{"formula": "PtPd3Cu3", "sg": "R-3, #148", "case": "neutral Pd(Pt), 28-atom supercell, referenced to the pure elements", "xc": "r2SCAN", "defect formation enthalpy ΔH_f [eV]": 0.10}
{"formula": "amorphous Ge12Se88", "xc": "r2SCAN with HSE06's shift", "remark": "a learned potential made the glass; this method failed a lab check: Tauc gap, between like materials", "calculated optical gap E_opt from Tauc extrapolation [eV]": 1.639}
{"formula": "Cs2KAlCl6", "sg": "Fm-3m, #225", "xc": "HSE06+BSE", "binding energy E_bind of the lowest momentum-direct exciton [eV]": 1.357, "RI at 589 nm (incl. excitons)": 1.754}
{"formula": "TaRu2", "sg": "Cmmm", "xc": "r2SCAN", "tantalum 5d density of states at the Fermi energy per eV per tantalum atom": 0.50, "ruthenium 4d density of states at the Fermi energy per eV per ruthenium atom": 1.00}
{"formula": "Sc2Zr5Al", "sg": "Amm2, #38", "xc": "r2SCAN", "imaginary part of the interband dielectric function at 0.5 eV": 90, "imaginary part of the interband dielectric function at 0.75 eV": 64, "imaginary part of the interband dielectric function at 1 eV": 49, "imaginary part of the interband dielectric function at 1.25 eV": 40, "imaginary part of the interband dielectric function at 1.5 eV": 30, "imaginary part of the interband dielectric function at 2 eV": 22}
{"formula": "Ba2Au4GaSi3", "sg": "P-4m2, #115", "xc": "r2SCAN", "shear modulus of elasticity [GPa]": 38.2, "tensile modulus [GPa]": 99.1, "Poisson's ratio ν": 0.30, "crystal density [g/cm³]": 9.35, "bulk modulus B [GPa]": 81.6, "universal anisotropy index (5G_V/G_R + K_V/K_R − 6)": 0.45}
{"formula": "Mn2BeSi3", "sg": "Amm2, #38", "xc": "r2SCAN", "net magnetization [μ_B/atom]": 0.00}
{"formula": "BaRhPd2Ga4", "sg": "R-3m, #166", "xc": "r2SCAN", "elastic constant C11 [GPa]": 160, "elastic constant C12 [GPa]": 73.5, "elastic constant C13 [GPa]": 47.1, "elastic constant C33 [GPa]": 110, "elastic constant C44 [GPa]": 37.1, "elastic constant C14 [GPa]": -22.3}
{"formula": "Ca2IrAuN", "sg": "P4/mmm, #123", "xc": "r2SCAN", "electric field gradient V_zz at Ca [×10²¹ V/m²]": -3.51, "EFG asymmetry parameter η at the Ca site": 0.56, "absolute value of the nuclear quadrupole coupling constant of calcium [MHz]": 3.47, "highest zero-field quadrupole resonance frequency of the Ca nuclei [MHz]": 0.719, "electric field gradient V_zz at N [×10²¹ V/m²]": -3.66, "EFG asymmetry parameter η at the N site": 0.00}
{"formula": "L12 UAl3", "xc": "r2SCAN+D3", "remark": "in its own antiferromagnetic order", "net magnetization [μ_B/atom]": 0.00}
{"formula": "AgTlTe", "sg": "P-6m2", "xc": "PBEsol", "E_f [eV/atom]": -0.13, "experiment": "AgTlTe (Pnma): formation enthalpy -63.59 kJ/mol (298 K, EMF)"}
{"formula": "AgMnPO4", "sg": "P-1, #2", "xc": "r2SCAN+U and HSE06", "strongest IR peak position [1/cm]": 977, "integrated intensity of the strongest infrared absorption band [km/mol]": 674, "total integrated IR intensity [km/mol]": 4380, "highest polar longitudinal optical phonon frequency [1/cm]": 1146}